{"formula": "KrF3", "sg": "#14", "case": "under 1.5 GPa", "xc": "PET-MAD-S 1.6+D3(BJ) (machine-learned potential)", "V/N [Å3/atom]": 15.3}
{"formula": "YBiO3", "sg": "#62", "xc": "r2SCAN", "V/N [Å3/atom]": 15.1}
{"formula": "ordered GeS0.5SeTe0.5", "sg": "#156", "xc": "rVV10", "V/N [Å3/atom]": 24.3}
{"formula": "cotunnite-type calcium hydride", "experimental value": "volume = 12.23 Å³/atom (293 K, diffraction)", "xc": "r2SCAN", "V/N [Å3/atom]": 11.8}
{"formula": "ZnTl2SiSe4", "sg": "#121", "xc": "PET-OMat-S (machine-learned potential)", "V/N [Å3/atom]": 27.2}
{"formula": "Sm2O3 (samarium oxide)", "sg": "#206", "case": "without spin polarization", "experimental value": "Sm2O3 (Ia-3): volume = 16.25 Å³/atom (diffraction)", "xc": "HSE06", "V/N [Å3/atom]": 16.3}
{"formula": "SrRh2", "sg": "P63/mmc", "xc": "r2SCAN", "V/N [Å3/atom]": 18.9}
{"formula": "NbRh", "sg": "#123", "experimental value": "volume = 15.38 Å³/atom (diffraction)", "xc": "TM", "V/N [Å3/atom]": 15.5}